Compound  Symmetry  Case  measured  Method  Remark  Result
Ca2Ge3O8  C2/m  -  -  r²SCAN  -  total (electronic + ionic) dielectric constant 10
FeBaRb2O4  I-4  -  -  r²SCAN+U  -  energy separation to the next valence band of the same spin 0.01 eV
WSe2  Pa-3  at 8 GPa  -  rev-vdW-DF2  -  electronic density of states near the Fermi level (within about 0.4 eV) 1.094 states/eV per atom; H − H(P-6m2) 536.9 meV per atom
Al5Bi3S12  Ia-3d  at T = 300 K  -  r²SCAN  -  percentage ratio of third-order to harmonic forces under classical thermal sampling 17; percent of heat-carrying phonon scattering due to four-phonon processes 11; percentage contribution of tunneling to thermal conductivity 68
V2MgO6  C2/m  -2.4% uniaxial deformation along [100]  -  MACE-MPA-0 (machine-learned potential)  doubtful: a label or description may not fit the structure that was computed  strain energy per atom 0.953 meV per atom; axial stress under uniaxial loading (tensile positive) -0.809 GPa
alpha-NbBiO4  -  -  band gap = 3.08 eV (powder, diffuse reflectance)  BLYP  -  computed energy gap 3.0 eV
CuBiSrS3  Pnma  -  -  r²SCAN  -  electron Fröhlich parameter αe 2.45; binding energy of the electron polaron 66 meV; Frohlich coupling strength for holes 2.65; stabilisation energy of the hole polaron 72 meV; hole polaron effective mass 3.0 m₀; effective LO phonon energy ħω_LO 26 meV
BaSr2AlO4F  I4/mcm  S on F's site  -  r²SCAN with HSE06 band edges  -  number of unpaired spins in charge state 0 1; number of unpaired spins in charge state -1 0.00